First-principles data

With r²SCAN, we obtain for zircon-type lanthanum vanadate a Δa/a0 in percent at a ΔV/V0 of 1% of 0.43 and a Δc/c0 in percent at a ΔV/V0 of 1% of 0.15.
With GFN1-xTB (tight binding), we obtain for anti-CdI2-type dititanium oxide an average volume per atom of 12.6 Å³ per atom.
With r²SCAN, we obtain for Ti2Pt3Cu4 [C2/m] a real permittivity ε′ at 633 nm of 11 and an imaginary part of the dielectric function at 633 nm of 32.
Calculations on amorphous Si–As–Se (15 at.% Si, 6 at.% As and 79 at.% Se) with r2SCAN+rVV10 (remark: a learned potential made the glass) yield a mass density ρm of 3.81 g/cm³.
In experiments on BaCO3 (Pnma), the volume is 15.19 Å³/atom (diffraction). Calculations on BaCO3 (barium carbonate) [R32] with HSE yield an average volume per atom of 17.0 Å³ per atom.
With r²SCAN, we obtain for Sr2Hf3S8 [C2/m] a r2SCAN-calculated gap in the absence of spin-orbit effects of 2.03 eV.
Calculations on PtVSbS6 [P2/m] with r2SCAN+rVV10 yield a crystallographic density Dx of 5.04 g/cm³, a formation energy ΔEcp relative to the most competing phases of 14 meV per atom and a cohesive energy (E_coh) of 4.17 eV/atom.
With r2SCAN+rVV10, we obtain for La3IrS2 [Immm] an E_form of -1.86 eV/atom.
Calculations on Y4Pt2Zn5 [P2/m] with r²SCAN yield an electronic density of states at the Fermi level N(EF) of 0.62 per eV per atom.
With r2SCAN+D4, we obtain for ScBr [R-3m] (remark: the magnetic order is undecided) a largest site-resolved magnetic moment of 0.42 μB, a magnetization of 0.19 T, a magnitude of the spin polarisation of the Fermi-level density of states of 71 % and a FM stabilisation energy against the most favourable competing order of 1 meV per magnetic atom.
Calculations on Ag5Sn [R32] with HSE yield a lowest zone-center optical phonon frequency (negative if imaginary) of 64.84 cm-1.
Calculations on KBa2UO5 [Immm] with r2SCAN+U yield an electron effective mass m* of 2.10 m₀.
Calculations on PaPuGa6 [P-6m2] with r²SCAN yield a protactinium site moment of -0.66 μB and a plutonium site moment of 4.98 μB.
Calculations on wurtzite-stannite Cu2MgSiS4 with r²SCAN yield a Cu RMS displacement per axis at 0 K of 0.053 Å, a Mg RMS displacement per axis at 0 K of 0.061 Å, a Si RMS displacement per axis at 0 K of 0.048 Å and a S RMS displacement per axis at 0 K of 0.050 Å.
With r2SCAN+rVV10, we obtain for anti-Ruddlesden-Popper Ca4Sb2O a crystallographic density Dx of 3.95 g/cm³, a formation energy ΔEcp relative to the most competing phases of -74 meV per atom and a cohesive energy (E_coh) of 4.35 eV/atom.
Calculations on Y3Zn7Ga4 [C2/m] with r²SCAN yield an electronic density of states at the Fermi level N(EF) of 0.25 per eV per atom.
With r²SCAN, we obtain for SrIr6Ge3Si [P-6m2] an absolute value of the nuclear quadrupole coupling constant of germanium of 32.6 MHz, a maximum germanium nuclear quadrupole resonance (NQR) frequency of 5.17 MHz and an EFG asymmetry (Si) of 0.00.
Calculations on Na2Li2P2S6 [C2/m] with r2SCAN shifted to the HSE06 gap yield a refractive index at 589 nm nearly normal to the ab plane of 2.08, an index of refraction at 3° to the a-axis for a wavelength of 589 nm of 2.15 and a b-axis refractive index at 589 nm of 2.22.
With r2SCAN+U, we obtain for CaPbCu2F8 [I-4] a Vzz(Ca) of 0.47 ×10²¹ V/m², an EFG asymmetry (Ca) of 0.00, an absolute value of the nuclear quadrupole coupling constant of calcium of 0.459 MHz, a maximum calcium nuclear quadrupole resonance (NQR) frequency of 0.098 MHz, a Vzz(Pb) of 3.99 ×10²¹ V/m² and an EFG asymmetry (Pb) of 0.00.
With r²SCAN, we obtain for CaGe8 [P6_3mc] an E_form of -0.16 eV/atom.
Calculations on the Ca vacancy in K2Ca6Si4O15 [P2/c] (on the 2e position, fractional coordinates 0, 0.7, 0.25) with r2SCAN with HSE06 band edges (remark: further charges may be stable) yield a N_unpaired (q = 0) of 0.00, a N_unpaired (q = -1) of 1 and a N_unpaired (q = -2) of 0.00.
With EAM (force field), we obtain for Ti6PdAu [Pm-3] an average volume per atom of 18.0 Å³ per atom.
With r2SCAN+rVV10, we obtain for Na2ScNpTe4 [P2/m] an E_form of -1.36 eV/atom.
With r2SCAN+rVV10, we obtain for PbSnBrCl3 [Cmcm] a c-axis electron effective mass of 0.15 m₀ and an electron mass parallel to the a-axis of 2.4 m₀.
With r2SCAN with HSE06 band edges, we obtain for an O-for-N substitution in Sr2CrN3 [P-1] (most favourable growth environment for this defect, position 2i, (x, y, z) = (0.4, 0.84, 0.91)) (remark: further charges may be stable) an E_f(q = -1, EF = E_VBM) of 3.16 eV.
Experiment gives Zr3N4 (Pnma) a band gap of 1.8 eV (optical absorption). Experiment gives Zr3N4 (cubic Th3P4 type, I-43d) a band gap of 1.6 eV (direct; spectroscopy combined with theory, soft X-ray spectroscopy). With HSE, we obtain for Zr3N4 [Pnma] a calculated smallest direct gap of 1.98 eV and a bandgap calculated with spin–orbit coupling (SOC) of 1.98 eV.
Calculations on LuTiNO2 [I2_12_12_1] with GGA-PBEsol yield a lowest zone-center optical phonon frequency (negative if imaginary) of -42.59 cm-1, a mean high-frequency relative permittivity of 8.042 and a n_avg (long-wavelength limit, mean over directions) of 2.836.
With r2SCAN+rVV10, we obtain for Ba8Bi5Te [I-4] an electronic density of states at the Fermi level N(EF) of 0.67 per eV per atom.
Calculations on TiSi2O6 [C2] (+5.4% shear strain between [001] and [010]) with GGA-PBEsol yield a direction-averaged hole mass mh (harmonic mean) of 2.345 m₀, an E_strain of 2.863 meV per atom and a stress in shear of 1.219 GPa.
With TASK, we obtain for IF5 (iodine pentafluoride) [Cmc2_1] a calculated energy gap of 6.21 eV.
With r2SCAN+rVV10, we obtain for Tl3AsS3 [R3m] a Tl phonon band center of 44 cm-1, an As phonon band center of 170 cm-1 and a S phonon band center of 190 cm-1.
With r²SCAN, we obtain for chalcopyrite copper gallium telluride an average volume per atom of 27.3 Å³ per atom.